Reported measurements

## Cu2PHO5 (Pnnm, 298 to 748 K)
Measured results
linear thermal expansion coefficient: 9.27 10⁻⁶/K